First-principles data

According to SevenNet-0 (machine-learned potential), AlCuNiRu (P4mm) (remark: doubtful: it relaxed to a cell whose proportions differ from the given one's by over 8%) has an E_form of -0.28 eV/atom.
At the DFT-r2SCAN level, CoFe2N (C2221) shows an E_form of 0.02 eV/atom.
At the DFT-r2SCAN level, BaPd2B2C (I4/mmm) shows an E_form of -0.34 eV/atom.
At the DFT-PBE level, A15 GaMo3 shows an E_form of -0.17 eV/atom. In the lab, it shows a formation enthalpy of -66.4 kJ/mol (powder, high-temperature direct synthesis calorimetry).